Ta4C2AsP (P-6m2) by DFT (r2SCAN) => K0 242 GPa
Be2SnSiAs4 (I-4), chromium substitutional on tin by r2SCAN with HSE06 band edges => (−1/0) defect level above the top of the valence band 0.69 eV, (−1/0) defect level below the bottom of the conduction band 0.62 eV
Sr2CuO2Cl (R-3m), at 300 K by DFT (r2SCAN) => 50% quantile of the κL-weighted phonon frequency distribution for a 100 nm grain size 74 1/cm, 90% quantile of the κL-weighted phonon frequency distribution for a 100 nm grain size 164 1/cm
La2(SeO4)3 (R-3c) by DFT (r2SCAN) => mean force-constant self-term for La 197 N/m, mean force-constant self-term for Se 976 N/m, mean force-constant self-term for O 260 N/m
Rb2Eu(CO3)2 (R-3m) by DFT (r2SCAN) => electron DOS mass mde 0.45 m_0, effective density of states in the conduction band at 300 K 7.5e+18 per cm³, energy offset of the next same-spin conduction band 0.65 eV, energy distance to the bottom of the conduction band of opposite spin 0.22 eV, effective hole mass for density of states calculations 37 m_0, effective DOS Nv (T = 300 K) 5.7e+21 per cm³
Ca5AsN5 (Pbcm) by DFT (r2SCAN) => V/N 15.3 Å³ per atom
Fe3Ga2Si3 (P-1) by DFT (r2SCAN) => E_above_hull 68 meV atom⁻¹, atomization energy per atom 4.36 eV per atom, crystal density 6.67 g cm⁻³
CsTl2AgTe2 (Pmc21) by r2SCAN+rVV10 => E_above_hull 44 meV atom⁻¹, atomization energy per atom 2.79 eV per atom, crystal density 6.94 g cm⁻³, E_form (SOC) -0.481 eV per atom
Sr4LaY3Te8 (R-3m) by r2SCAN+rVV10 => interband imaginary permittivity ε″ at 0.5 eV 1.0, interband imaginary permittivity ε″ at 0.75 eV 5.9, interband imaginary permittivity ε″ at 1 eV 4.0, interband imaginary permittivity ε″ at 1.25 eV 1.8, interband imaginary permittivity ε″ at 1.5 eV 1.9, interband imaginary permittivity ε″ at 2 eV 1.7
VPdSi (Pnma) by DFT (r2SCAN) => T_MFA 916 K, TCW -1170 K, bandwidth of the spin-wave dispersion 242 meV, maximum magnon velocity v_max 89 km/s
ZnIn4P4S (R3m) by HSE12s => computed Eg (direct) 1.399 eV, directional harmonic mean hole mass ⟨1/mh*⟩⁻¹ 0.252 m_0
antiperovskite Y3InC by DFT (r2SCAN) => mean force-constant self-term for Y 117 N/m, mean force-constant self-term for In 61 N/m, mean force-constant self-term for C 133 N/m
Cr2CP2 (R-3m) by HSE06+D3(BJ) => computed energy gap 0.00 eV
LiCrS2 (P-3m1), at 300 K by DFT (r2SCAN) => lattice contribution to the thermal conductivity 10 W/m·K, isotopically pure lattice thermal conductivity 10 W/m·K, phonon thermal conductivity for a grain size of 100 nm 7.5 W/m·K, lattice contribution to the thermal diffusivity 4.3 mm²/s, constant-volume volumetric heat capacity ρc_v 2.31 MJ/(m³ K), heat-capacity-weighted anharmonic linewidth (% of frequency) 2.0
Hf2PdAs4 (P-4m2), +2.25% shear strain between [110] and [001] by DFT (r2SCAN) => density of states N(E) averaged over approximately EF ± 0.2 eV 0.341 states/eV per atom, E_strain 1.742 meV atom⁻¹, shear stress 1.336 GPa
Hf8Si (I4/mmm) by DFT (LDA) => density of states N(E) averaged over approximately EF ± 0.2 eV 0.809 states/eV per atom
SrAg(SO4)2 (P-1), temperature: 300 K by DFT (r2SCAN) => cubic-to-harmonic force ratio in percent at classical thermal displacements 14, 100 × τ_4ph⁻¹/τ_total⁻¹ for heat-carrying modes 20, off-diagonal contribution to lattice thermal conductivity in percent 24
La2O2S(01-11) on BaSrTi2O6(110) [perovskite (100)] by r2SCAN+rVV10 with HSE06 band edges => hole barrier from La2O2S into BaSrTi2O6 1.25 eV, electron barrier from BaSrTi2O6 into La2O2S 2.03 eV
amorphous Ti0.7Al0.3O1.85/SiGe3 stack by dielectric-dependent PBE0 (remark: a learned potential made the glass; this method failed its lab check) => computed insulator band gap 5.291 eV
2H-CdI2, ultrathin sheet, 3L by rev-vdW-DF2 => energy of cleavage 0.22 J/m²
HoAgTe2 (P-421m), temperature: 300 K by r2SCAN+rVV10 => lattice contribution to the thermal conductivity 1.2 W/m·K, isotopically pure lattice thermal conductivity 1.2 W/m·K, phonon thermal conductivity for a grain size of 100 nm 0.86 W/m·K, lattice contribution to the thermal diffusivity 0.87 mm²/s, constant-volume volumetric heat capacity ρc_v 1.41 MJ/(m³ K), heat-capacity-weighted anharmonic linewidth (% of frequency) 5.0
BaTa2O6 (P-31m), Ti on Ta's site by r2SCAN with HSE06 band edges (remark: further charges may be stable) => zero-phonon transition energy for electron capture by the q = 0 defect 4.90 eV, structural relaxation energy after a defect of charge 0 captures an electron 1.64 eV, ⟨ħω⟩ (e⁻ capture, initial q = 0) 56 meV, lower-bound Huang-Rhys factor for capture of an electron by the defect with charge 0 29.4, luminescence band maximum for radiative capture of an electron by the defect with charge 0 3.26 eV
CaTa2O6 (C2/m) by MACE-MPA-0 (machine-learned potential) => minimum optical phonon frequency ω_min at the Γ point (imaginary modes negative) 104.0 1/cm
Na2FeF5 (C2/c) by r2SCAN+U => E_above_hull 11 meV atom⁻¹, crystal density 3.08 g cm⁻³
MnCo4Al2Cd (Pmmm) by hybrid DFT (HSE06) (remark: doubtful: the cell isn't fully relaxed) => computed energy gap 0.00 eV
HfAu5 (P-62m) by PET-OMat-S (machine-learned potential) => minimum optical phonon frequency ω_min at the Γ point (imaginary modes negative) 45.91 1/cm
Cs2Li4WO6 (P-3m1) by DFT (r2SCAN) => computed Eg (direct) 3.542 eV
InGa2As3 (Cc), magnesium substitutional on gallium, 4a site at (0.5, 0.25, -0.0) by r2SCAN+rVV10 with HSE06 band edges => (−1/0) defect level above the top of the valence band 0.02 eV, (−1/0) defect level below the bottom of the conduction band 0.99 eV
BaAu2O4 (I41/a) by r2SCAN+D3(BJ)-ATM => V/N 15.2 Å³ per atom; vs measured: volume = 15.14 Å³/atom (diffraction)
MoFeSi (Pnma) by DFT (r2SCAN) (remark: the crystal is unstable) => energy released in the reaction with solid sulfur 1.36 eV per S atom
AuInPd2 (P4/mmm) by N12 (remark: doubtful) => average Fermi velocity 7.967 10⁵ m/s
ScZnAlO4 (Imma) by DFT (PBEsol) => K0 175 GPa